Shear modulus, by material and method

### antifluorite Mg2Sn (Fm-3m)
| source | value | notes |
|---|---|---|
| experiment | 34.2 GPa | Voigt average from measured stiffnesses |
| GGA-PBEsol | 28.85 GPa | calculated |
| DFT-LDA | 30.81 GPa | calculated |
| PBE0 | 34.9 GPa | calculated |
| HSE06 hybrid DFT | 34.5 GPa | calculated |
| r²SCAN+rVV10 | 36.9 GPa | calculated |

### white tin (Sn)
| source | value | notes |
|---|---|---|
| experiment | 20.4 GPa | tetragonal, polycrystal |
| MACE-MPA-0 (machine-learned potential) | 12.09 GPa | calculated |
| r2SCAN meta-GGA | 25 GPa | calculated |
| GGA-PBEsol | 14.42 GPa | calculated |
| DFT-LDA | 24.42 GPa | calculated |
| PET-OMAD-S (machine-learned potential) | 11.78 GPa | calculated |

### cubic perovskite TlCdF3
| source | value | notes |
|---|---|---|
| experiment | 22.53 GPa | cubic perovskite, 298 K, Hill average of single-crystal elastic constants, ultrasonic pulse |
| r2SCAN meta-GGA | 23 GPa | calculated |

### omega-phase Ti
| source | value | notes |
|---|---|---|
| experiment | 60 GPa | polycrystal, resonant ultrasound |
| r2SCAN meta-GGA | 70.49 GPa | calculated |
| MEAM (force field) | 34.86 GPa | calculated |
| GGA-PBEsol | 64.24 GPa | calculated |
| DFT-LDA | 60.19 GPa | calculated |
| GGA-PBE | 64.06 GPa | calculated |

### trigonal LaF3
| source | value | notes |
|---|---|---|
| experiment | 46 GPa | - |
| r2SCAN meta-GGA | 44.2 GPa | calculated |

### scheelite-type SrMoO4 (I41/a)
| source | value | notes |
|---|---|---|
| experiment | 33.4 GPa | Hill average from single-crystal elastic constants, ultrasonic pulse |
| experiment | 36.37 GPa | 298 K, Hill average from single-crystal elastic constants, ultrasonic pulse |
| experiment | 33 GPa | - |
| GGA-PBEsol | 33.64 GPa | calculated |
| DFT-LDA | 36.02 GPa | calculated |
| r²SCAN+U | 36 GPa | calculated |
| r2SCAN meta-GGA | 36 GPa | calculated |
| PET-OMAD-S (machine-learned potential) | 32.4 GPa | calculated |

### CuFeS2 (I-42d)
| source | value | notes |
|---|---|---|
| experiment | 26.94 GPa | tetragonal chalcopyrite, ceramic, 300 K, derived from ultrasonic sound velocities |
| r2SCAN meta-GGA | 27 GPa | calculated |

### sillimanite (Al2SiO5) (Pnma)
| source | value | notes |
|---|---|---|
| experiment | 95.1 GPa | sillimanite, single crystal, Voigt average of single-crystal stiffnesses, Brillouin scattering |
| experiment | 91.5 GPa | sillimanite, 298 K, Voigt-Reuss-Hill average |
| r²SCAN+rVV10 | 94 GPa | calculated |
| r2SCAN meta-GGA | 94 GPa | calculated |

### Y3Fe5O12 (Ia-3d)
| source | value | notes |
|---|---|---|
| experiment | 77.4 GPa | garnet, 298 K, Hill average of single-crystal stiffnesses |
| experiment | 78.33 GPa | garnet, 293 K, Hill average of single-crystal elastic constants, ultrasonic pulse |
| experiment | 78.1 GPa | garnet, 296 K, Hill average of single-crystal stiffnesses |
| experiment | 78 GPa | - |
| PBE0 | 79 GPa | calculated |
| HSE06+D3 | 80.6 GPa | calculated |
| DFT-LDA | 71.9 GPa | calculated |
| HSE06 hybrid DFT | 78.8 GPa | calculated |
| r2SCAN meta-GGA | 75.3 GPa | calculated |

### face-centered cubic Sr
| source | value | notes |
|---|---|---|
| experiment | 6.03 GPa | α (A1), 298 K |
| experiment | 6.08 GPa | fcc, 298 K, annealed |
| experiment | 6.1 GPa | fcc |
| experiment | 6.2 GPa | α (fcc) |
| DFT-LDA | 6.89 GPa | calculated |
| GGA-PBEsol | 6.45 GPa | calculated |
| r2SCAN meta-GGA | 5.87 GPa | calculated |
| GGA-PBE | 6.09 GPa | calculated |
| HSE06 hybrid DFT | 4.6 GPa | calculated |

### cubic Laves phase NbCr2
| source | value | notes |
|---|---|---|
| experiment | 79.6 GPa | experiment quoted from Chu et al. 1995 |
| rev-vdW-DF2 | 58.8 GPa | calculated |
| GGA-PBE | 63.5 GPa | calculated |
| GGA-PBEsol | 63.93 GPa | calculated |
| r2SCAN meta-GGA | 63.5 GPa | calculated |
| DFT-LDA | 59.1 GPa | calculated |

### hemimorphite (Zn4Si2O7(OH)2·H2O)
| source | value | notes |
|---|---|---|
| experiment | 27 GPa | hemimorphite, single crystal, 298 K, Voigt-Reuss-Hill average from single-crystal moduli, Brillouin spectroscopy |
| experiment | 26.5 GPa | hemimorphite, single crystal, 298 K, Hashin-Shtrikman average from single-crystal moduli, Brillouin spectroscopy |
| revPBE | 25 GPa | calculated |
| BLYP | 25.4 GPa | calculated |
| HSE06 hybrid DFT | 26.6 GPa | calculated |
| B3LYP | 27.9 GPa | calculated |
| MS2 | 25.1 GPa | calculated |